Computed values

1. Cu2CdSiSe2S2 (C2), N on S's site: r²SCAN with HSE06 band edges (remark: further charges may be stable) (−/0) defect level above the top of the valence band 0.57 eV, (−/0) defect level below the bottom of the conduction band 1.29 eV
2. MnPt9Al2 (P4/mmm): r²SCAN fractional change in magnetic moment per fractional change in volume 0.54, B 239 GPa
3. C2H12ClNNa2O8P2 (P21/m): r²SCAN+rVV10 closest Na–O contact distance 2.33 Å
4. AgZnZr (P63/mmc, hexagonal): r²SCAN ε2 at 0.5 eV excluding the intraband (Drude) term 33, ε2 at 0.75 eV excluding the intraband (Drude) term 32, ε2 at 1 eV excluding the intraband (Drude) term 33, ε2 at 1.25 eV excluding the intraband (Drude) term 40, ε2 at 1.5 eV excluding the intraband (Drude) term 41, ε2 at 2 eV excluding the intraband (Drude) term 29
5. CoTe2I (P-1): r²SCAN+rVV10 unscreened free-carrier plasma energy ħω_p 2.83 eV, smallest principal Drude plasma energy ħω_p 1.31 eV, energy of the lowest plasmon mode 18.72 eV, absorptance averaged over the solar spectrum in the opaque limit 52 %, visible light transmittance of a 10 nm film 29 %, bandwidth of hyperbolic dispersion 0.00 eV
6. BeC2N2S2 (P-4m2, tetragonal): r²SCAN+rVV10 E_form -0.06 eV/atom
7. La2Au3Sb (Pmm2): r²SCAN number of electrons in occupied 5s states per Sb atom 1.6, EF-referenced center of mass of the occupied Sb 5s partial DOS -9.76 eV, number of electrons in occupied 5p states per Sb atom 3.8, EF-referenced center of mass of the occupied Sb 5p partial DOS -2.98 eV
8. Cs2CuCl4 (cesium tetrachlorocuprate) (Pnma, orthorhombic): vdW-DF2 site-resolved spin magnetic moment of Cu 0.50 μ_B
9. BiCoZr (F-43m, cubic), cobalt vacancy (V_{Co}), at the chemical potential limit most favorable to the defect: r²SCAN with HSE06 band edges E_form (EF at midgap) 0.52 eV
10. ZrNi2Ir (Pmmn): r²SCAN ωp 3.22 eV, vF,rms 2.95 ×10⁵ m/s, interconnect figure of merit ρλ 16.9 ×10⁻¹⁶ Ω m², lowest plasma frequency ωp 2.82 eV, ωp,max 3.67 eV, ρλ product along the best axis 13.2 ×10⁻¹⁶ Ω m²
11. La3Ti2N6 (I4/mmm), (107) surface: r²SCAN surface energy 1.15 J m-2
12. cubic CdSe (110)/tetragonal InGaSb2 (100) [zincblende (110)] heterojunction: r²SCAN+rVV10 with HSE06 band edges valence-band offset (CdSe minus InGaSb2) -1.40 eV, conduction-band offset (CdSe minus InGaSb2) -0.119 eV
13. Am2CmN3 (P-3m1, trigonal): r²SCAN E_form -1.39 eV/atom
14. As2Cd3HgI3 (Pbca, orthorhombic): HSE06 E_form -0.43 eV/atom
15. BaMg2SeS2 (Immm), +3% uniaxial strain along [001]: r²SCAN (remark: without LO-TO splitting) highest-frequency Γ mode without LO–TO splitting 291 cm^-1
16. monoclinic indium monoselenide, substitutional fluorine on the selenium site (F_{Se}), at the chemical potential limit most favorable to the defect: r²SCAN+rVV10 with HSE06 band edges E_form (EF at midgap) 0.64 eV
17. alpha-strontium phosphate (R-3m, rhombohedral): PBEsol bulk modulus K 95 GPa [lab value: bulk modulus 89.5 GPa (powder, room-temperature synchrotron XRD in multianvil press to 20 GPa)]
18. kesterite-type CZTS, under uniaxial strain of +2% in the [001] direction: r²SCAN frequency of the lowest Γ-point optical mode (negative values denote imaginary frequencies) 78.10 cm^-1
19. Y2CoGa2 (C2/m): r²SCAN single-crystal elastic constant C44 47.3 GPa, single-crystal elastic constant C55 45.4 GPa, single-crystal elastic constant C66 53.9 GPa, single-crystal elastic constant C15 -11.1 GPa, single-crystal elastic constant C25 11.8 GPa, single-crystal elastic constant C35 -2.2 GPa
20. InAlN2 (P3m1), +1% biaxial strain in the (11-20) plane: r²SCAN ε⊥ (normal to the (11-20) plane) -0.725 %
21. O20VZr9 (P1, triclinic): r²SCAN+U magnetisation μ0M 0.033 T
22. Li2CN2 (lithium cyanamide) (I4/mmm, tetragonal), substitutional magnesium on the lithium site (Mg_{Li}): r²SCAN with HSE06 band edges (remark: further charges may be stable) unpaired electron count at charge +1 0.00, unpaired electron count at charge 0 1
23. C14H20Se4 (P21/c, monoclinic): r²SCAN+rVV10 electron effective mass 3.00 m_e
24. RuS2 (ruthenium disulfide) (Pnnm, orthorhombic): r²SCAN E_form -0.67 eV/atom [lab value: RuS2 (Pa-3): formation enthalpy -47 kcal/mol (298 K)]